YAlB2O6 (R-3); HSE06; calculated band gap: 7.42 eV
Cs2RbTeH (P4/mmm); DD-r2SCANH; calculated band gap: 3.54 eV
F (Fmmm), at 1 GPa; HSE06+D3 (remark: doubtful: two programs disagree under rVV10); calculated band gap: 5.81 eV
Al3GaN4 (P3m1); HSE06; calculated band gap: 4.77 eV; vs lab value: Al0.75Ga0.25N (alloy, wurtzite, P63mc): band gap 5.25 eV (film, 300 K, deep-UV photoluminescence)
manganolangbeinite (K2Mn2S3O12); HSE06; calculated band gap: 6.01 eV
RbMnH3 (P63/mmc); HSE06; calculated band gap: 2.36 eV
MgSeO4 (Cmcm); HSE06; calculated band gap: 5.34 eV
Ge7C (Amm2), -1.6% (001) biaxial strain; HSE06; calculated band gap: 0.00 eV
AgTlCs2F6 (Fm-3m); an optimally tuned hybrid with spin-orbit coupling; calculated band gap: 4.11 eV
CdPb4Te5 (I4/m); N12-SX; calculated band gap: 0.41 eV
ZnRuZr6 (I4/mmm); r2SCAN; calculated band gap: 0.00 eV
AlInSe2 (Cm); HSE06; calculated band gap: 1.17 eV
Pd6NiMn (P4/mmm); r2SCAN; calculated band gap: 0.00 eV
PtPd2V (P4/mmm), biaxially strained by -2.4% in the (100) plane, cell otherwise fixed; rSCAN; calculated band gap: 0.00 eV
MnCrNb2 (Fm-3m); PBEsol+SOC; calculated band gap: 0.00 eV
C6H12AgN2O8 (P-1), +1.2% (001) biaxial strain; rVV10; calculated band gap: 0.00 eV
Ge3P4 (P-43m); HSE06; calculated band gap: 0.77 eV
PbNiO3 (R3c); LDA (remark: doubtful: the cells may be in different spin or electronic states, so their differences needn't come from the stated change); calculated band gap: 0.00 eV
Y2SbO2 (I4/mmm), constrained to the Y2BiO2 lattice; HSE06; calculated band gap: 0.00 eV
TmBO3 (C2/c); r2SCAN (remark: 4f levels left out); calculated band gap: 6.36 eV
C20H36Sn2 (P-1); HSE06; calculated band gap: 3.24 eV
PaInO3 (R3m); r2SCAN+rVV10; calculated band gap: 1.93 eV
Co2Ni (I4/mmm); HSE06; calculated band gap: 0.00 eV
AlBaSiH (P3m1); HSE06; calculated band gap: 1.20 eV